Simulation summary

| crystal | symmetry | case | theory | result | observed |
|---|---|---|---|---|---|
| rhombohedral strontium hexafluoroplumbate | R-3, rhombohedral | - | G0W0+BSE | binding energy of the lowest Q = 0 exciton 2.029 eV; lowest bright exciton energy 5.017 eV; BSE refractive index at 589 nm 1.597 | - |
| rhombohedral NaScAg2Cl6 | R3, rhombohedral | - | HSE06+BSE | binding energy of the lowest Q = 0 exciton 1.132 eV; lowest bright exciton energy 3.282 eV; BSE refractive index at 589 nm 1.940 | - |
| Ca2Nb2O7 | C2/m | -2% biaxial strain in the (001) plane | HSE06+BSE | binding energy of the lowest Q = 0 exciton 1.529 eV; lowest bright exciton energy 4.347 eV; BSE refractive index at 589 nm 1.980 | unstrained Ca2Nb2O7 (phase not stated): refractive index = 1.97 (single crystal, least principal value) |
| tetragonal K2AlH5 | P4/mmm, tetragonal | - | G0W0+BSE | binding energy of the lowest Q = 0 exciton 0.855 eV; BSE refractive index at 589 nm 1.734 | - |
| Mg2PN3 | Cmc21 | -1% biaxial strain in the (100) plane | HSE06+BSE | binding energy of the lowest Q = 0 exciton 0.567 eV; BSE refractive index at 589 nm 2.117 | - |
| monoclinic XeC2O4F2 | C2/m, monoclinic | -1.5% biaxial strain in the (100) plane | HSE06+BSE | binding energy of the lowest Q = 0 exciton 3.980 eV | - |
| orthorhombic ordered Hf0.25Zr0.75O2 | C222, orthorhombic | - | HSE06+BSE | binding energy of the lowest Q = 0 exciton 0.570 eV; BSE refractive index at 589 nm 2.056 | - |
| monoclinic C2H4N2O2 | P2_1/c, monoclinic | at 1.5 GPa | HSE06+BSE | binding energy of the lowest Q = 0 exciton 1.656 eV; BSE refractive index at 589 nm 1.848 | - |
| hexagonal arsenic(V) oxide | P6_3/mmc, hexagonal | - | HSE06+BSE | binding energy of the lowest Q = 0 exciton 1.284 eV; lowest bright exciton energy 2.331 eV | - |
| rhombohedral potassium hexafluoroarsenate | R-3, rhombohedral | - | HSE06+BSE | binding energy of the lowest Q = 0 exciton 3.621 eV; lowest bright exciton energy 5.753 eV; BSE refractive index at 589 nm 1.477 | - |
| rhombohedral carbon oxysulfide | R3m, rhombohedral | at 3 GPa | G0W0+BSE | binding energy of the lowest Q = 0 exciton 2.900 eV; lowest bright exciton energy 7.072 eV; BSE refractive index at 589 nm 1.775 | COS (R3m): refractive index = 1.574 (film, at 670 nm, 50 K, two-angle laser interferometry) |
| monoclinic SrZrTi2O7 | C2, monoclinic | - | HSE06+BSE | binding energy of the lowest Q = 0 exciton 1.077 eV; lowest bright exciton energy 4.741 eV; BSE refractive index at 589 nm 2.124 | - |